{"compound": "SrAl2S4", "space_group": "Fddd", "system": "Al monovacancy, 32h site at (0.08, 0.3, 0.25), under the most favorable growth conditions for the defect", "method": "r2SCAN with HSE06 band edges", "remark": "further charges may be stable", "formation energy with Fermi level in mid gap [eV]": 1.92}
{"compound": "PdNb2S6", "space_group": "C2/m", "system": "ε_[010] = -2%, uniaxial", "method": "r2SCAN+D3(BJ)", "volume [Å³ per atom]": 19.0}
{"compound": "YBiO2S", "space_group": "P3m1", "method": "hybrid DFT (HSE06)", "electronic permittivity": 6.25, "refractive index": 2.50, "birefringence": 0.012, "reflectance below the gap": 0.184, "electronic polarisability [Å³ per formula unit]": 13.3}
{"compound": "trigonal PtSe2 (0001)/cubic Ag2O (110) interface", "method": "r2SCAN+rVV10", "shortest distance across [Å]": 2.53, "interface dipole [eV]": -0.11}
{"compound": "B20 RuGe", "space_group": "P213", "system": "(111) surface, ending in Ru over 3 Ge, from the bulk band edges", "method": "DFT (r2SCAN)", "surface ionization energy [eV]": 4.57}
{"compound": "LiAl5S8", "space_group": "F-43m", "method": "hybrid DFT (HSE06)", "theoretical least direct gap [eV]": 3.15}
{"compound": "CaGa5", "space_group": "Immm", "method": "DFT (r2SCAN)", "width of hyperbolic range [eV]": 0.00, "mean interband ε2 from 800 to 2500 nm": 54}
{"compound": "Ti3GaC (110) surface", "space_group": "C2/m", "system": "11.8 Å thick layer", "method": "DFT (LDA)", "theoretical band gap [eV]": 0.00}
{"compound": "SrZnO2", "space_group": "Pna21", "method": "DFT (r2SCAN)", "elastic constant (C44) [GPa]": 31.4, "elastic constant (C55) [GPa]": 20.8, "elastic constant (C66) [GPa]": 16.7}
{"compound": "ErAu2", "space_group": "I4/mmm", "method": "DFT (r2SCAN)", "volume [Å³ per atom]": 20.2, "measured": "volume = 19.94 Å³/atom (diffraction)"}
{"compound": "La6RhTe2", "space_group": "P-62m", "method": "r2SCAN+rVV10", "plasma frequency [eV]": 2.13, "rms Fermi velocity [×10⁵ m/s]": 2.67, "resistivity times mean free path [×10⁻¹⁶ Ω m²]": 30.9, "lowest plasma frequency [eV]": 1.75, "highest plasma frequency [eV]": 2.73, "resistivity times mean free path along best axis [×10⁻¹⁶ Ω m²]": 20.3}
{"compound": "Mg6In2Ga (10-10) surface", "space_group": "P-62m", "system": "6.9 Å thick layer", "method": "DFT (LDA)", "remark": "doubtful: the k-mesh, or the interpolation on it, may be too coarse", "density of states within about 0.2 eV of the Fermi level [states/eV per atom]": 0.254}
{"compound": "Pt5Al3", "space_group": "Pbam", "method": "DFT (r2SCAN)", "mean Bader basin volume (Pt) [Å³]": 20.3, "mean Bader basin volume (Al) [Å³]": 4.8}
{"compound": "CuSnGeTe3", "space_group": "P21/m", "method": "r2SCAN+rVV10", "states at the Fermi level [per eV per atom]": 0.47}
{"compound": "MgIn2O4", "space_group": "Imma", "method": "DFT (r2SCAN)", "formation energy [eV per atom]": -2.14}
{"compound": "PtNi", "space_group": "R-3m", "method": "DFT (PBEsol)", "net magnetic moment [μB per atom]": 0.49, "measured": "Ni0.5Pt0.5 (alloy, Fm-3m): saturation moment per atom = 0.22 μB (average moment per atom)"}
{"compound": "SrAlGaSe4", "space_group": "Ama2", "system": "with the lattice vectors of BaAlGaSe4", "method": "rev-vdW-DF2", "theoretical smallest direct gap [eV]": 2.413}
{"compound": "ZnIn8Bi2", "space_group": "Immm", "method": "DFT (r2SCAN)", "resistivity times mean free path along worst axis [×10⁻¹⁶ Ω m²]": 15.9}
{"compound": "VFe4Ni3", "space_group": "Immm", "method": "DFT (r2SCAN)", "elastic constant (C11) [GPa]": 211, "elastic constant (C12) [GPa]": 193, "elastic constant (C13) [GPa]": 148, "elastic constant (C22) [GPa]": 270, "elastic constant (C23) [GPa]": 114, "elastic constant (C33) [GPa]": 263}
{"compound": "AsP2O7", "space_group": "P1", "method": "DFT (r2SCAN)", "hole mass (at 6° from a) [m_e]": 2.8, "hole mass (at 2° from the normal to the ab plane) [m_e]": 4.9, "hole mass (at 6° from the normal to the ac plane) [m_e]": 29}
{"compound": "Hf3NbCN3", "space_group": "Pm-3m", "method": "DFT (PBEsol)", "lowest optical phonon at the zone centre (negative if imaginary) [cm⁻¹]": 145.3}
{"compound": "V2Pt9In", "space_group": "P4/mmm", "method": "DFT (r2SCAN)", "largest spin moment within a sphere [μB]": 1.40}
{"compound": "CaZr2Ir3", "space_group": "P4/mmm", "method": "DFT (r2SCAN)", "remark": "metallic, and in good metals electrons carry most of the heat", "bulk over shear modulus": 3.26, "longitudinal sound speed [km/s]": 3.97, "transverse sound speed [km/s]": 1.85, "mean sound speed [km/s]": 2.09, "Debye temperature [K]": 234, "minimum lattice thermal conductivity [W/(m K)]": 0.60}
{"compound": "spinel CuCrTiS4", "space_group": "Imma", "method": "DFT (r2SCAN)", "bulk modulus [GPa]": 97}
{"compound": "CsNaOsO4", "space_group": "I-4", "system": "(100) plane strained biaxially by -1%", "method": "MGGAC", "theoretical smallest direct gap [eV]": 1.830}
{"compound": "TaMo8", "space_group": "I4/mmm", "system": "+2.25% [001]/[100] shear strain", "method": "EAM (force field)", "energy relative to the unstrained cell [meV/atom]": 2.764, "shear stress [GPa]": 2.488}
{"compound": "NaZnPO4", "space_group": "P21/c", "system": "Mg incorporated on the Na sublattice, growth conditions most conducive to defect formation", "method": "r2SCAN with HSE06 band edges", "remark": "further charges may be stable", "formation energy with Fermi level at valence band top (charge +1) [eV]": -2.79, "formation energy with Fermi level at valence band top (charge 0) [eV]": 2.15}
{"compound": "Cu2RhSeS2", "space_group": "C2/m", "method": "DFT (r2SCAN)", "colour CIELAB (L*)": 72, "colour CIELAB (a*)": -3, "colour CIELAB (b*)": 4, "colour CIELAB (C*)": 5}
{"compound": "MnFeCo2", "space_group": "P4/mmm", "method": "DFT (r2SCAN)", "electrons per atom (filled shells, Mn 3d)": 5.8, "band centre from the Fermi level (filled shells, Mn 3d) [eV]": -1.80, "electrons per atom (filled shells, Fe 3d)": 6.7, "band centre from the Fermi level (filled shells, Fe 3d) [eV]": -2.76, "electrons per atom (filled shells, Co 3d)": 7.8, "band centre from the Fermi level (filled shells, Co 3d) [eV]": -1.94}
{"compound": "K2CaY2Te5", "space_group": "R3m", "method": "r2SCAN+rVV10", "bulk modulus [GPa]": 32}
{"compound": "Eu5(BO3)3F", "space_group": "Pnma", "method": "DFT (r2SCAN)", "field gradient Vzz (F) [×10²¹ V/m²]": -0.61, "field gradient's asymmetry (F)": 0.54}
{"compound": "Ga2Al2N3P", "space_group": "R3m", "system": "Sc substituting for Al (3-fold site), 1 in 8", "method": "DFT (r2SCAN)", "substitution energy [eV]": -0.85}